{"compound": "orthorhombic Zn₅Co₅La₂", "space_group": "#47", "method": "r2SCAN meta-GGA", "energy above the convex hull [meV atom⁻¹]": 107, "atomisation energy per atom [eV/atom]": 3.36, "DOS at the Fermi level [per eV per atom]": 0.58, "bare Sommerfeld coefficient [mJ/(mol K²)]": 16.3, "mass density [g/cm^3]": 7.73}
{"compound": "Mg4NiCu2", "space_group": "R-3m", "method": "r2SCAN meta-GGA", "energy above the convex hull [meV atom⁻¹]": 83, "atomisation energy per atom [eV/atom]": 2.79, "DOS at the Fermi level [per eV per atom]": 0.40, "bare Sommerfeld coefficient [mJ/(mol K²)]": 6.51, "mass density [g/cm^3]": 4.05}
{"compound": "tetragonal NiLaGe₂Si", "space_group": "#107", "method": "r2SCAN meta-GGA", "energy above the convex hull [meV atom⁻¹]": 42, "atomisation energy per atom [eV/atom]": 4.84, "DOS at the Fermi level [per eV per atom]": 0.22, "bare Sommerfeld coefficient [mJ/(mol K²)]": 2.60, "mass density [g/cm^3]": 6.79}
{"compound": "triclinic AlTi₇O₁₂", "space_group": "#1", "method": "PBEsol+DMFT", "remark": "doubtful: the cells may differ in a second way, such as a distortion that only some of them made, so their differences needn't come from the stated change", "linear specific heat coefficient γ [mJ/(mol K²)]": 92.40}
{"compound": "YTi2CoIr", "space_group": "I4mm", "method": "r2SCAN meta-GGA", "energy above the convex hull [meV atom⁻¹]": 94, "atomisation energy per atom [eV/atom]": 5.62, "DOS at the Fermi level [per eV per atom]": 0.68, "bare Sommerfeld coefficient [mJ/(mol K²)]": 8.00, "mass density [g/cm^3]": 8.09, "formation energy per atom including spin-orbit coupling [eV/atom]": -0.557}
{"compound": "tetragonal ordered MgHf₀.₅Zr₀.₅CoGa", "space_group": "#115", "system": "lattice parameters set to Mg₂HfZrRh₂Ga₂ values", "method": "PBEsol+DMFT", "linear specific heat coefficient γ [mJ/(mol K²)]": 17.164}
{"compound": "LuPtSn", "space_group": "P-62m", "method": "r2SCAN meta-GGA", "energy above the convex hull [meV atom⁻¹]": 0.0, "atomisation energy per atom [eV/atom]": 5.55, "DOS at the Fermi level [per eV per atom]": 0.29, "bare Sommerfeld coefficient [mJ/(mol K²)]": 2.04, "mass density [g/cm^3]": 13.01, "formation energy per atom including spin-orbit coupling [eV/atom]": -1.117}
{"compound": "orthorhombic Cd₂Ni₃Pt₃", "space_group": "#47", "method": "PBEsol+DMFT", "linear specific heat coefficient γ [mJ/(mol K²)]": 77.512}
{"compound": "trigonal Mg₂EuSb₂", "space_group": "#164", "method": "r2SCAN+rVV10", "phonon contribution to the entropy (T = 50 K) [J/(mol K)]": 27.5, "phonon contribution to the entropy (T = 100 K) [J/(mol K)]": 74.0, "phonon contribution to the entropy (T = 200 K) [J/(mol K)]": 144.5, "phonon contribution to the entropy (T = 298 K) [J/(mol K)]": 190.5, "phonon contribution to the entropy (T = 600 K) [J/(mol K)]": 275.5, "phonon contribution to the entropy (T = 1000 K) [J/(mol K)]": 338.5}
{"compound": "La2IrZn3Ge4", "space_group": "P-4m2", "method": "r2SCAN meta-GGA", "energy above the convex hull [meV atom⁻¹]": 97, "atomisation energy per atom [eV/atom]": 4.05, "DOS at the Fermi level [per eV per atom]": 0.45, "bare Sommerfeld coefficient [mJ/(mol K²)]": 10.6, "mass density [g/cm^3]": 8.19, "formation energy per atom including spin-orbit coupling [eV/atom]": -0.557}
{"compound": "Ni2RhPt5", "space_group": "Pbam", "method": "r2SCAN meta-GGA", "energy above the convex hull [meV atom⁻¹]": 24, "atomisation energy per atom [eV/atom]": 5.47, "DOS at the Fermi level [per eV per atom]": 1.22, "bare Sommerfeld coefficient [mJ/(mol K²)]": 23.04, "mass density [g/cm^3]": 17.59, "formation energy per atom including spin-orbit coupling [eV/atom]": -0.071}
{"compound": "GeO2", "space_group": "Fddd", "method": "GGA-PBEsol", "average linear CTE at 300 K [ppm/K]": 4.817, "Grüneisen parameter at 300 K": 0.944, "Cp at 300 K [J/(mol K)]": 52.98, "entropy S at T = 298.15 K [J/(mol K)]": 45.66, "lab value": "GeO2 (amorphous): linear thermal expansion coefficient 7.7 10⁻⁶/K, Grüneisen parameter 0.2 (293 K); GeO2 (phase not stated): heat capacity 50 J/(mol K), standard entropy 55 J/(mol K) (298 K)"}
{"compound": "KCuRu2O8", "space_group": "R-3", "method": "r2SCAN meta-GGA", "energy above the convex hull [meV atom⁻¹]": 70, "atomisation energy per atom [eV/atom]": 4.32, "DOS at the Fermi level [per eV per atom]": 0.26, "bare Sommerfeld coefficient [mJ/(mol K²)]": 7.2, "mass density [g/cm^3]": 4.18}
{"compound": "tetragonal AlHg₂CuSe₄", "space_group": "#82", "method": "r2SCAN+rVV10", "heat capacity at constant volume (50 K) [J/(mol K)]": 84.0, "heat capacity at constant volume (100 K) [J/(mol K)]": 139.2, "heat capacity at constant volume (200 K) [J/(mol K)]": 177.6, "heat capacity at constant volume (298 K) [J/(mol K)]": 188.8, "heat capacity at constant volume (600 K) [J/(mol K)]": 196.8, "heat capacity at constant volume (1000 K) [J/(mol K)]": 198.4}
{"compound": "tetragonal Fe₈Mn", "space_group": "#139", "method": "r2SCAN, harmonic", "r2SCAN vibrational entropy at 298 K [J/(mol K)]": 240.3, "highest zone-centre mode frequency from r²SCAN, neglecting LO–TO splitting [1/cm]": 295, "softest unstable phonon frequency calculated with the r2SCAN functional (negative, or 0 if there is none) [1/cm]": 0, "r2SCAN wavenumber of the lowest Γ-point optical phonon (negative when imaginary) [1/cm]": 130, "mode-averaged phonon frequency ω_avg from the r2SCAN meta-GGA [1/cm]": 212, "r2SCAN ZPE [meV atom⁻¹]": 39.5}
{"compound": "trigonal BiRu₂O₆", "space_group": "#162", "system": "biaxially strained by +3% in the (0001) plane", "method": "PBEsol+DMFT", "linear specific heat coefficient γ [mJ/(mol K²)]": 60.912}
{"compound": "Mo9Se11", "space_group": "P63/m", "method": "r2SCAN meta-GGA", "energy above the convex hull [meV atom⁻¹]": 52, "atomisation energy per atom [eV/atom]": 4.49, "DOS at the Fermi level [per eV per atom]": 0.45, "bare Sommerfeld coefficient [mJ/(mol K²)]": 21.0, "mass density [g/cm^3]": 5.96}
{"compound": "cubic IrCr₃N", "space_group": "#221", "method": "r2SCAN meta-GGA", "phonon contribution to the entropy (T = 50 K) [J/(mol K)]": 9.0, "phonon contribution to the entropy (T = 100 K) [J/(mol K)]": 38.0, "phonon contribution to the entropy (T = 200 K) [J/(mol K)]": 90.5, "phonon contribution to the entropy (T = 298 K) [J/(mol K)]": 130.0, "phonon contribution to the entropy (T = 600 K) [J/(mol K)]": 208.5, "phonon contribution to the entropy (T = 1000 K) [J/(mol K)]": 270.0}
{"compound": "alpha-MnAs", "method": "r2SCAN meta-GGA", "energy above the convex hull [meV atom⁻¹]": 0.0, "atomisation energy per atom [eV/atom]": 3.50, "DOS at the Fermi level [per eV per atom]": 0.40, "bare Sommerfeld coefficient [mJ/(mol K²)]": 1.88, "mass density [g/cm^3]": 6.21, "lab value": "density 6.17 g/cm³ (powder, 293 K)"}
{"compound": "LaRhZn", "space_group": "Pnma", "method": "r2SCAN meta-GGA", "energy above the convex hull [meV atom⁻¹]": 7, "atomisation energy per atom [eV/atom]": 4.31, "DOS at the Fermi level [per eV per atom]": 0.49, "bare Sommerfeld coefficient [mJ/(mol K²)]": 3.45, "mass density [g/cm^3]": 8.29}
{"compound": "tetragonal Ni₇LuCa₂P₃", "space_group": "#119", "method": "PBEsol+DMFT", "linear specific heat coefficient γ [mJ/(mol K²)]": 18.97}
{"compound": "A15 SnV₃", "system": "-3.6% strain applied along the [111] axis", "method": "PBEsol+DMFT", "linear specific heat coefficient γ [mJ/(mol K²)]": 22.452}
{"compound": "RuTe2", "space_group": "Pa-3", "system": "at 2 GPa", "method": "GGA-PBEsol", "minimum optical phonon frequency ω_min at the Γ point (imaginary modes negative) [1/cm]": 101.3, "average linear CTE at 300 K [ppm/K]": 6.409, "Grüneisen parameter at 300 K": 1.508, "Cp at 300 K [J/(mol K)]": 71.19, "entropy S at T = 298.15 K [J/(mol K)]": 95.31, "lab value": "RuTe2 (Pa-3) at ambient pressure: heat capacity 72.42 J/(mol K) (powder, 298.15 K, adiabatic calorimetry), standard entropy 94.95 J/(mol K) (powder, 298.15 K, adiabatic calorimetry)"}
{"compound": "Mo6PtIr", "space_group": "Pm-3", "method": "PBEsol+DMFT", "linear specific heat coefficient γ [mJ/(mol K²)]": 24.400}
{"compound": "tetragonal Ir₄Cr₃V", "space_group": "#139", "method": "r2SCAN meta-GGA", "energy above the convex hull [meV atom⁻¹]": 15, "atomisation energy per atom [eV/atom]": 5.78, "DOS at the Fermi level [per eV per atom]": 0.78, "bare Sommerfeld coefficient [mJ/(mol K²)]": 14.64, "mass density [g/cm^3]": 14.8, "formation energy per atom including spin-orbit coupling [eV/atom]": -0.325}
{"compound": "orthorhombic AlAg₃Sr", "space_group": "#63", "method": "r2SCAN meta-GGA", "energy above the convex hull [meV atom⁻¹]": 68, "atomisation energy per atom [eV/atom]": 3.00, "DOS at the Fermi level [per eV per atom]": 0.37, "bare Sommerfeld coefficient [mJ/(mol K²)]": 4.40, "mass density [g/cm^3]": 6.72}
{"compound": "tetragonal ordered Hf₀.₅Ti₀.₅Ag", "space_group": "#99", "method": "PBEsol+DMFT", "linear specific heat coefficient γ [mJ/(mol K²)]": 3.032}
{"compound": "orthorhombic IrNb₂Ti", "space_group": "#40", "method": "r2SCAN meta-GGA", "energy above the convex hull [meV atom⁻¹]": 0.0, "atomisation energy per atom [eV/atom]": 6.73, "DOS at the Fermi level [per eV per atom]": 0.71, "bare Sommerfeld coefficient [mJ/(mol K²)]": 6.72, "mass density [g/cm^3]": 10.7, "formation energy per atom including spin-orbit coupling [eV/atom]": -0.569}
{"compound": "orthorhombic Ga₄CuPdMg₂", "space_group": "#38", "method": "r2SCAN meta-GGA", "energy above the convex hull [meV atom⁻¹]": 0.0, "atomisation energy per atom [eV/atom]": 3.18, "DOS at the Fermi level [per eV per atom]": 0.23, "bare Sommerfeld coefficient [mJ/(mol K²)]": 4.40, "mass density [g/cm^3]": 6.30}
{"compound": "Nb4BC2", "space_group": "Cmcm", "method": "r2SCAN meta-GGA", "energy above the convex hull [meV atom⁻¹]": 53, "atomisation energy per atom [eV/atom]": 7.39, "DOS at the Fermi level [per eV per atom]": 0.34, "bare Sommerfeld coefficient [mJ/(mol K²)]": 5.67, "mass density [g/cm^3]": 7.64}
{"compound": "monoclinic CrLi₂F₆", "space_group": "#14", "method": "r2SCAN+U", "phonon contribution to the entropy (T = 50 K) [J/(mol K)]": 9.0, "phonon contribution to the entropy (T = 100 K) [J/(mol K)]": 39.6, "phonon contribution to the entropy (T = 200 K) [J/(mol K)]": 114.3, "phonon contribution to the entropy (T = 298 K) [J/(mol K)]": 180.0, "phonon contribution to the entropy (T = 600 K) [J/(mol K)]": 317.7, "phonon contribution to the entropy (T = 1000 K) [J/(mol K)]": 428.4}
{"compound": "tetragonal In₇Pt₂Sc", "space_group": "#139", "method": "r2SCAN meta-GGA", "energy above the convex hull [meV atom⁻¹]": 0.0, "atomisation energy per atom [eV/atom]": 3.75, "DOS at the Fermi level [per eV per atom]": 0.29, "bare Sommerfeld coefficient [mJ/(mol K²)]": 6.9, "mass density [g/cm^3]": 9.29, "formation energy per atom including spin-orbit coupling [eV/atom]": -0.520}